Computed values

MgAl8 [I4/mmm] | r²SCAN+rVV10 | D_calc: 2.69 g/cm3 | energy above the convex hull of competing phases: 22 meV per atom | cohesive energy of the solid: 3.51 eV per atom | N(EF): 0.35 per eV per atom
film of ScPdSb(110) on La2TiO5(001) | r²SCAN+rVV10 with HSE06 band edges | valence band offset (ScPdSb relative to La2TiO5): 4.17 eV | conduction band offset (ScPdSb relative to La2TiO5): -0.52 eV
rhombohedral Cr3FeMo2 [R-3m, #166], +3% uniaxial strain along [11-20] | PET-OMat-S (machine-learned potential) | wavenumber of the lowest-lying optical phonon at the Brillouin zone centre (negative if imaginary): 123.0 cm⁻¹
monoclinic Cl6KTl2Y [P21/c, #14] | DFT-HSE06 | calculated VBM–CBM gap: 5.3 eV
monoclinic AlAsGeSr2 [P21/m, #11] | PET-OMat-S (machine-learned potential) | wavenumber of the lowest-lying optical phonon at the Brillouin zone centre (negative if imaginary): 49.34 cm⁻¹
tetragonal PdRh4Sb3Sr2 [P-4m2, #115] | DFT-r2SCAN | imaginary part of the dielectric constant due to interband transitions at 0.5 eV: 54 | imaginary part of the dielectric constant due to interband transitions at 0.75 eV: 34 | imaginary part of the dielectric constant due to interband transitions at 1 eV: 27 | imaginary part of the dielectric constant due to interband transitions at 1.25 eV: 26 | imaginary part of the dielectric constant due to interband transitions at 1.5 eV: 21 | imaginary part of the dielectric constant due to interband transitions at 2 eV: 14
tetragonal O2Sc2Te [I4/mmm, #139] | HSE06 + spin-orbit coupling | thermopower S (undoped, a direction, 300 K): 522 uV/K | thermopower S (undoped, a direction, 600 K): 304 uV/K | thermopower S (undoped, a direction, 900 K): 230 uV/K | thermoelectric power of the undoped crystal parallel to the c axis at room temperature: 964 uV/K | thermoelectric power of the undoped crystal parallel to the c axis at 600 K: 575 uV/K | thermoelectric power of the undoped crystal parallel to the c axis at 900 K: 439 uV/K
orthorhombic Be4MgS2Se3 [Imm2, #44] | r²SCAN+D4 | calculated VBM–CBM gap: 3.0 eV
Sr2Ru4Ge2AsP [Amm2], -2% biaxial strain in the (100) plane | MACE-MPA-0 (machine-learned potential) (remark: without LO-TO splitting) | top zone-centre optical mode: 328 cm⁻¹
SrMg3La2 [P4/mmm] | DFT-PBEsol | enthalpy of formation: -0.1 eV per atom
tetragonal AlCu2GaTe4(101) [I-4, #82], Te termination above Al, from the bulk band edges | DFT-HSE06 | surface ionization energy: 5.3 eV
NbSe3(001)/rhombohedral BaTiO3(11-20) contact | r²SCAN+rVV10 with HSE06 band edges (remark: this method failed a lab check: a barrier's change between two metals on one substrate) | n-type Schottky barrier height: 0.85 eV | p-type Schottky barrier height: 2.82 eV
tetragonal Nb5Ta2W [I4/mmm, #139] | DFT-r2SCAN | unscreened Drude plasma frequency ħω_p: 7.63 eV | minimum principal-axis bare plasma energy ħω_p,min: 6.88 eV | energy of the lowest plasmon mode: 11.51 eV | plasmonic quality factor −ε1/ε2 at 633 nm: 0.04 | solar absorptance at zero transmittance: 32 % | visible light transmittance of a 10 nm film: 23 %
tetragonal Br4Cs2HfI2 [I4/mmm, #139] | DFT (LDA) (remark: doubtful: it includes the strain energy of another functional's geometry) | enthalpy of formation: -1.8 eV per atom
hexagonal AlNd3NiS7 [P63, #173], at 300 K | DFT-r2SCAN | single-grain lattice thermal conductivity κl (a axis, 100 nm grain): 1.0 W m-1 K-1 | lattice thermal conductivity κL of an individual 100 nm crystallite along the b axis: 1.0 W m-1 K-1 | intragranular κ_lat along the c axis (grain size 100 nm): 1.7 W m-1 K-1
monoclinic Cl4Cs [P21/c, #14] | r²SCAN+rVV10 | calculated Eg^dir: 2.80 eV
Rb2Ga2SiGe [P-6m2], +3% biaxial strain in the (0001) plane, other dimensions held | DFT (LDA) | wavenumber of the lowest-lying optical phonon at the Brillouin zone centre (negative if imaginary): 42.45 cm⁻¹
tetragonal Co2NiY3 [P4/mmm, #123] | r²SCAN + spin-orbit coupling | spin-only saturation magnetization μ₀M_s: 0.12 T
tetragonal BeHg4S5 [I-4, #82] | DFT-HSE06 | D_calc: 6.997 g/cm3 | nearest-neighbor distance averaged over all atoms: 2.341 angstrom | a: 8.981 angstrom | cell length c: 5.717 angstrom | mean Hg–neighbor distance (4 nearest neighbors): 2.564 angstrom
tetragonal C8N8Ni2W [I4/mcm, #140] | r²SCAN + spin-orbit coupling (remark: The undoped crystal's own electrons and holes change the coefficient by 10 μV/K or more up to 10¹⁸ per cm³ at 900 K, and the second set's often at heavier doping and lower temperature too. Those values hang on the gap, and on giving electrons and holes the same relaxation time. r2SCAN usually makes a gap too narrow) | thermopower S (undoped, a direction, 600 K): 248 uV/K | thermoelectric power of the undoped crystal parallel to the c axis at 600 K: 501 uV/K | thermoelectric power of the undoped crystal parallel to the c axis at 900 K: 370 uV/K
tetragonal GaNb4Ni [P4/mcc, #124] | DFT-r2SCAN | G: 105 GPa | tensile modulus: 264 GPa | Poisson's ratio: 0.26 | D_calc: 8.46 g/cm3 | hydrostatic bulk modulus: 186 GPa | elastic anisotropy (universal index): 0.06
Y5Ge2Bi [I4/mcm] | DFT-r2SCAN | (ρλ)_max (worst transport axis): 45.4 ×10⁻¹⁶ Ω m² | degree of spin polarization of the current: 48 %
Cs2Rb2BeSb2 [R-3m] | r²SCAN+rVV10 | conduction-band density-of-states effective mass: 0.30 m_e | effective density of states in the conduction band at room temperature: 4e+18 per cm³ | energy of the next conduction band above the lowest one: 1.01 eV | effective mass of a hole (m*h): 1.8 m_e | density-of-states mass md* for holes: 4.0 m_e | Nv at room temperature: 2e+20 per cm³
monoclinic CsI4In2Rb [C2, #5] | DFT-PBEsol | directional harmonic mean hole mass ⟨1/mh*⟩⁻¹: 0.550 m_e | G_VRH: 2.98 GPa | E_Hill: 8.09 GPa | maximum zone-centre vibrational frequency of the computational cell: 93.36 cm⁻¹ | mixing energy relative to CsInI2 and RbInI2 in the C2/c structure: 4.802 meV per atom | Poisson's ratio from the Hill-averaged bulk and shear moduli: 0.359
FeCo6Si3 [P21/m] | DFT-r2SCAN | G: 105 GPa | tensile modulus: 274 GPa | Poisson's ratio: 0.31 | D_calc: 7.67 g/cm3 | hydrostatic bulk modulus: 235 GPa | elastic anisotropy (universal index): 0.78
C6H22CuN4O8 [P-1] | r²SCAN+rVV10 | atomic volume: 7 Å3/atom; vs experiment: volume = 7.93 Å³/atom (180 K, diffraction)
tetragonal AgNi3Si4Y2 [P-4m2, #115] | DFT-r2SCAN | K0: 139 GPa
cubic AlRhRuTa [F-43m, #216] | DFT-r2SCAN | mean Ta Bader volume: 12.8 Å3 | mean Ru Bader volume: 20.2 Å3 | mean Rh Bader volume: 19.4 Å3 | mean Al Bader volume: 6.4 Å3
orthorhombic LaMnS3 [Pnma, #62] | DFT-r2SCAN | electronic DOS at the Fermi energy: 0.092 per eV per atom
monoclinic Pt2S2Se4Ti [Cm, #8], +4.5% shear strain between [100] and [010] | HSE06+D3 | calculated smallest valence-to-conduction band gap at the same k-point: 1.442 eV | E_strain: 5.134 meV per atom | shear stress σs: 1.679 GPa
InTe(100) on top of Y3Al5O12(100), coincidence cell 2 | r²SCAN+rVV10 | shortest interatomic distance across the interface: 2.08 angstrom | interface dipole: 0.179 eV
tetragonal CaHTl [P4/nmm, #129] | DFT-r2SCAN | density of states at the Fermi energy including spin-orbit interaction: 0.24 per eV per atom